When YCuOSe (P4/nmm) is measured, the optical gap is 2.58 eV (polycrystal, bulk sample). r2SCANh predicts that tetragonal YCuOSe (space group P4/nmm, #129) has a calculated bandgap of 2.45 eV.
PBEsol predicts that cubic La3PbH (space group Pm-3m, #221) has a calculated bandgap of 0.00 eV.
HSE06 gives cubic CsClO4 (space group F-43m) a calculated bandgap of 7.39 eV.
Experimentally, unstrained C (diamond, Fd-3m) has a band gap of 5.4 eV (0 K). GFN1-xTB (tight binding) gives cubic diamond (C) (-0.8% uniaxial strain along [001]) a calculated bandgap of 5.84 eV.
HSE06 gives tetragonal MgTiTeO6 (space group P4_2nm, #102) a calculated bandgap of 3.60 eV.
PBEsol gives antifluorite Na2S (space group Fm-3m) (at 2 GPa) a calculated bandgap of 2.63 eV.
PBE gives orthorhombic BaPbTi2O6 (space group Pmm2, #25) a calculated bandgap of 2.06 eV.
In the lab, Li2O (Fm-3m) shows an optical gap of 6.6 eV (optical absorption). GW (G0W0@PBEsol) gives antifluorite Li2O a calculated bandgap of 7.38 eV.
HSE06 gives hexagonal LiBa2AgAs2 (space group P-6m2, #187) a calculated bandgap of 1.08 eV.
HSE06@PBE gives monoclinic Mg2ZnCd5O8 (space group Cm, #8) a calculated bandgap of 1.90 eV.
Experiment gives LaGaO3 (Pnma) a band gap of 4.4 eV. HSE06 predicts that tetragonal LaGaO3 (space group I4/mcm, #140) has a calculated bandgap of 4.87 eV.
r2SCAN+rVV10 predicts that hexagonal LuRhSn (space group P-62m, #189) has a calculated bandgap of 0.00 eV.